DFT results

According to PET-OMat-S (machine-learned potential), Sr3Zn4Si2 [No. 12] has a cell volume per atom of 24.8 Å³/atom.

According to r2SCAN + spin-orbit coupling, Sr3EuCl8 [No. 139] has a spin magnetization of 0.24 T.

According to r2SCAN+rVV10, C5H4BrNO3 [No. 33] has a N 2p orbital occupancy per atom of 1.8, an occupied N 2p band center relative to the valence band maximum of -7.57 eV, a Br 4p orbital occupancy per atom of 5.1 and an occupied Br 4p band center relative to the valence band maximum of -1.38 eV.

At the r2SCAN+rVV10 with HSE06 band edges level, F substituting for Te in CsNaTe [No. 129] shows a PL band width W(300 K) for hole capture by the 0 state of 0.37 eV.

According to r²SCAN, HfZrW4Mo2C6 [No. 6] has an E_f of -0.32 eV/atom.

At the r2SCAN+U+rVV10 level, NiO2 [No. 186] shows a first-neighbor distance r(Ni–O) of 1.86 Å.

According to r²SCAN, TlRuCrO6 [P312] has a largest local magnetic moment (spin contribution) of 2.273 μ_B.

According to HSE06 + spin-orbit coupling, the Zn0.9375Mg0.0625Se/AlAs0.25P0.75 heterojunction on GaAs0.4375P0.5625(110) (remark: this method failed a lab check: barrier for electrons) has a conduction band discontinuity ΔEc (positive if higher in AlAs0.25P0.75) of -0.156 eV.

At the r²SCAN level, SrCo3P2 [C2/m] shows a total magnetic moment per atom of 0.40 Bohr magnetons per atom.

At the HSE level, Pa2SnS6 [No. 15] shows a calculated smallest direct gap of 2.23 eV, a calculated Eg^SOC of 2.05 eV and a calculated spin-orbit-corrected direct band-gap energy of 2.13 eV.

At the HSE level, RhMn3Ag2 [No. 38] (remark: not the ground state) shows a N(E) within ~0.2 eV of EF of 0.390 states/eV per atom, a spin polarization near the Fermi level of -27.66 % and a largest local magnetic moment (spin contribution) of 4.460 μ_B.

At the r²SCAN level, MgCu5 [Cmmm] shows a main component Vzz of the EFG tensor at Mg of 0.23 ×10²¹ V/m², a Mg-site field-gradient asymmetry parameter of 0.34, a Mg quadrupolar coupling magnitude of 1.09 MHz and a highest Mg NQR frequency of 0.321 MHz.

According to HSE, IrAs3O9 [No. 2] has a calculated smallest direct gap of 2.68 eV, a calculated Eg^SOC of 2.41 eV and a calculated spin-orbit-corrected direct band-gap energy of 2.49 eV.

According to r2SCAN+rVV10, Cd2MnTe3 [No. 156] has a total magnetic moment per atom of 0.00 Bohr magnetons per atom.

According to SCAN, Mg2AgO6Cl [No. 146] has a reflectance (589 nm) of 14.39 %, an index of refraction n for 589 nm light of 1.469, an imaginary refractive index (589 nm) of 0.876, an index of refraction n for 193 nm light of 1.863 and an imaginary refractive index (193 nm) of 0.359.

At the HSE level, F substituting for O in rutile SnO2 (remark: shallow levels aren't counted) shows an energetically favoured charge state throughout the gap of 1 e.

According to r²SCAN, Ti2MoIr [No. 225] has an elastic stiffness constant C11 of 374 GPa, an elastic stiffness constant C12 of 145 GPa and an elastic stiffness constant C44 of 78.7 GPa.

At the r2SCAN+U level, CsLiMoF6 [C2] shows a me* along [101] of 31 m_0.

At the TM level, TaTiMo2Si4 [No. 6] (remark: doubtful: it includes the strain energy of another functional's geometry) shows an E_f of -0.58 eV/atom.

According to r2SCAN with HSE06 band edges, Zn on the Cu site in kesterite-type Cu2ZnSnS4 (Wyckoff position 2c at (0, 0.5, 0.25), growth conditions giving the defect its lowest formation energy) (remark: further charges may be stable) has a midgap formation energy of 0.43 eV.

At the HSE level, MgFe2PdO6 [No. 146] shows a largest magnitude of the magnetisation integrated over one Fe-centred atomic sphere of 3.97 μ_B and a largest magnitude of the magnetisation integrated over one O-centred atomic sphere of 0.17 μ_B.

According to LDA, In2GaAlO4 [No. 82] (remark: doubtful: it includes the strain energy of another functional's geometry) has an E_f of -1.92 eV/atom.

At the r²SCAN level, LaAc2NpO8 [No. 10] shows an average La Bader charge of 2.17 e, an average Ac Bader charge of 2.29 e, an average Np Bader charge of 2.90 e and an average O Bader charge of -1.20 e.

According to GGA-PBEsol, rock-salt ZrN has an E_f of -1.95 eV/atom. As measured, it has a formation enthalpy of -87 kcal/mol (298 K).

According to r²SCAN, LiGdNiSn [F-43m] has an antiferromagnetic transition temperature of 18 K, a magnetic transition temperature (MFA) of 29 K, a ΘCW of -67 K, an energy span of the magnon dispersion of 3.9 meV, a maximum magnon propagation speed of 2.2 km s⁻¹ and a smallest spin wave velocity of 1.1 km s⁻¹.

According to r2SCAN with HSE06 band edges, a vacancy on the Mg sublattice in MgHgZn2S4 [No. 121] (under the most favorable growth conditions for the defect) has a midgap formation energy of 1.61 eV.

According to r²SCAN, L12 YbIn3 (remark: metallic, and in good metals electrons carry most of the heat) has a ratio of bulk to shear moduli (K/G) of 1.56, a longitudinal speed of sound of 3.30 km s⁻¹, a speed of sound (transverse waves) of 1.94 km s⁻¹, an average sound velocity of 2.15 km s⁻¹, a Debye temperature (ΘD) of 221 K and an amorphous limit of the lattice thermal conductivity of 0.48 W m-1 K-1.

According to DD-r2SCANH, gamma-TaNO has a calculated lowest direct bandgap of 3.913 eV. Experiment gives TaNO (C2/m) a smallest direct gap of 2.59 eV (powder, optical).

According to r²SCAN, Tm5Ge3C [No. 193] has a volumetric mass density of 9.37 g/cm3.

According to r²SCAN, Ca3GaP3 [No. 62] has a main component Vzz of the EFG tensor at Ga of -1.57 ×10²¹ V/m², a Ga-site field-gradient asymmetry parameter of 0.98, a Ga quadrupolar coupling magnitude of 6.51 MHz and a highest Ga NQR frequency of 3.74 MHz.

At the DD-RSH-CAM level, a vacancy on the O sublattice in HgCdO2 [No. 12] (remark: further charges may be stable; The perfect crystal gains by a distortion that a defect or a carrier set off in another calculation, so it is probably unstable at 0 K, and these numbers are for the undistorted form) shows a PL band width W(300 K) for hole capture by the 0 state of 0.37 eV.

According to GGA-PBEsol, Co3Al [No. 225] has a total magnetic moment per atom of 0.99 Bohr magnetons per atom.